Calculations on hexagonal CrSr6N5 (P63/mcm, #193) with DFT (r2SCAN) yield a valence-band separation E_v1 − E_v2 within the VBM spin channel of 0.00 eV.
With hybrid DFT (HSE06), we obtain for hcp Mg (uniaxial strain ∥ [11-20]: -3.6%, transverse dimensions constant) a density of electronic states g(E) within roughly 0.2 eV on either side of the Fermi level of 0.356 states/eV per atom and a Fermi velocity averaged over the Fermi surface of 10.27 10⁵ m/s.
Calculations on P-MoCu2S4 with r²SCAN and r²SCAN+rVV10 yield a static dielectric constant κ of 7.
Calculations on Ti5Te4(100) (I4/m) on MgTe2O5(001) (Pbcn) with r²SCAN+rVV10 yield a minimum distance across the interface d_min of 1.89 Å and an interface dipole of 0.87 eV.
Calculations on crystalline Mo3AlC4 on amorphous ZrO2 with 2 O/nm² between them with DFT (r2SCAN) (remark: a learned potential made the glass) yield a work function Φ of the detached electrode of 4.946 eV and an unrelaxed interfacial separation energy per unit area of 2.782 J/m2.
With HSEsol, we obtain for a (10-11) slab of rhombohedral Mo3Ti4 (R-3m, #166) (slab thickness = 11.3 Å) (remark: doubtful: it includes the strain energy of another functional's geometry) a surface energy of 2.6 J/m2.
With DFT (r2SCAN), we obtain for the (001) surface of CaAgF3 (Pnma) (ending in 2 F over F) a calculated band gap energy at the crystal face of 2.59 eV.
Calculations on a (0001) slab of hexagonal Nb2Rb3Br9 (P63/mmc, #194) (outermost layer Rb, subsurface 3 Br, from the bulk band edges) with hybrid DFT (HSE06) yield a surface ionization potential (IP) of 4.8 eV.
Calculations on trigonal TaPaCaS6 (P-31c, #163) with r²SCAN+rVV10 shifted to the HSE06 gap yield a refractive index for 589 nm light polarised normal to the c axis of 3.34 and a refractive index for 589 nm light polarised parallel to the c-axis of 3.10.
With hybrid DFT (HSE06), we obtain for a (011) slab of orthorhombic K3AsS4 (Pnma, #62) (outermost layer a half-occupied layer of S, subsurface S, from the bulk band edges) a surface electron affinity (EA) of 2.9 eV.
With DFT (r2SCAN), we obtain for orthorhombic Co3K2S4 (Fmmm, #69) a mean-field transition temperature T_MF of 525 K and a Weiss constant θ of 522 K.
Calculations on In0.5Ga0.5P/In0.1875Al0.5Ga0.3125P on GaAs(001) with HSE06 + spin-orbit coupling yield an E_c(In0.1875Al0.5Ga0.3125P) - E_c(In0.5Ga0.5P) of -0.155 eV, an E_v(In0.5Ga0.5P) - E_v(In0.1875Al0.5Ga0.3125P) of 0.189 eV, a calculated energy gap of In0.5Ga0.5P of 1.94 eV and a calculated energy gap of In0.1875Al0.5Ga0.3125P of 1.97 eV.
Calculations on tetragonal NOBrF4 (I4cm, #108) (at 3 GPa) with HSE06+D3 yield a frequency of the lowest Γ-point optical mode (negative values denote imaginary frequencies) of 80.21 cm^-1.
Calculations on orthorhombic CoTiSi (Pnma, #62) with DFT (r2SCAN) yield an elastic tensor component C11 of 308 GPa, an elastic tensor component C12 of 109 GPa, an elastic tensor component C13 of 126 GPa, an elastic tensor component C22 of 270 GPa, an elastic tensor component C23 of 156 GPa and an elastic tensor component C33 of 326 GPa.
With r²SCAN+rVV10, we obtain for monoclinic TaAgTl2S4 (P21/c, #14) a calculated E_g^dir of 2.25 eV and a calculated E_g (with SOC) of 2.18 eV.
Calculations on rhombohedral Bi2Au3Na3 (R-3m, #166) with r²SCAN+rVV10 yield a modulus of elasticity in shear of 16 GPa and a Young's modulus E of 42 GPa.
With r²SCAN + spin-orbit coupling, we obtain for negative charge carriers (e⁻) in monoclinic ZrMg2O4 (C2/m, #12) a peak thermoelectric power factor per relaxation time at 300 K of 6.2 ×10¹⁰ W/(m K² s), a peak thermoelectric power factor per relaxation time at 600 K of 19 ×10¹⁰ W/(m K² s) and a peak thermoelectric power factor per relaxation time at 900 K of 31 ×10¹⁰ W/(m K² s).
With hybrid DFT (HSE06), we obtain for orthorhombic As2O5 an ε_∞ of 3.23, a refractive index (RI) of 1.80, a double refraction of 0.045, a reflectance R (hν < E_g) of 0.081 and an electronic polarizability of 8.71 Å³ per formula unit.
With r²SCAN+SOC, we obtain for cubic TaHf3CN3 (Pm-3m, #221) a mean atomic volume of 12 Å³/atom.
With hybrid DFT (HSE06), we obtain for C_i diffusion in SnO (tetragonal, doubly negative) (remark: In r2SCAN a form with the displaced host atom further from the guest, or the host further rearranged, lies up to 0.8 eV below the lowest compact form; this method missed its lab check) a hopping barrier within the (0 0 1) plane of 1.45 eV.
With r²SCAN+U, we obtain for orthorhombic FeCo2O4 (Imma, #74) a vibrational contribution to the free energy at 50 K of 72 meV atom⁻¹, a vibrational contribution to the free energy at 100 K of 71 meV atom⁻¹, a vibrational contribution to the free energy at 200 K of 64 meV atom⁻¹, a vibrational contribution to the free energy at 298 K of 51 meV atom⁻¹, a vibrational contribution to the free energy at 600 K of -24 meV atom⁻¹ and a vibrational contribution to the free energy at 1000 K of -179 meV atom⁻¹.
With DFT (r2SCAN), we obtain for Y2Au2Sn (P42/mnm) a maximum ρλ over the transport axes of 40.1 ×10⁻¹⁶ Ω m².
With DFT (r2SCAN), we obtain for the YCu5/SiGe(110) metal-semiconductor junction an interfacial energy γ of 0.23 J/m2.
With DFT (r2SCAN), we obtain for monoclinic Er2Si2O7 (C2/m, #12) an electron occupation of the 5d subshell per erbium atom of 1.1, a band center ε_5d − E_VBM of occupied Er states of -2.76 eV, an electron occupation of the 3p subshell per silicon atom of 0.9, a band center ε_3p − E_VBM of occupied Si states of -3.92 eV, an electron occupation of the 2p subshell per oxygen atom of 5.1 and a band center ε_2p − E_VBM of occupied O states of -2.21 eV.
With r²SCAN+rVV10, we obtain for Cs2Y2Bi2S (I4/mmm) a mean atomic volume of 39 Å³/atom.
Calculations on UAu2 (P6/mmm) with DFT (PBEsol) (remark: not the ground state) yield a density of electronic states g(E) within roughly 0.2 eV on either side of the Fermi level of 1.695 states/eV per atom, a Fermi velocity averaged over the Fermi surface of 1.828 10⁵ m/s, a spin polarisation of the electronic states near the Fermi level of 71.46 % and a max. atomic spin moment m_s of 1.871 μB. In the lab, it shows an ordered moment of 1 μB (for U, 2 K, magnetometry and neutron diffraction).
Calculations on Sr2PtSnO6 (P21/c) with DFT (r2SCAN) yield a highest LO frequency of the IR-active modes of 705 cm^-1.
With DFT (r2SCAN), we obtain for chalcopyrite BeSiAs2 (I-42d, #122) a modulus of elasticity in shear of 63.9 GPa, a Young's modulus E of 153 GPa, a ν of 0.20, a density ρ of 4.10 g/cm^3, a bulk modulus (K) of 83.8 GPa and a universal anisotropy index A^U of 0.29.
With hybrid DFT (HSE06), we obtain for trigonal Pt2TaSe3Te3 (P3m1, #156) (remark: doubtful: it includes the strain energy of another functional's geometry) an E_f of -0.5 eV atom⁻¹.
Calculations on rhombohedral ScYO4H2 (R-3m, #166) with DFT (r2SCAN) yield a net magnetic moment μ of 0.0 μB per atom.
With DFT (r2SCAN), we obtain for orthorhombic Sn7Ni2Y3 (Cmmm, #65) a mean atomic volume of 23 Å³/atom.
With DFT (LDA), we obtain for trigonal BiMgAu (P3m1, #156) an E_f of -0.2 eV atom⁻¹.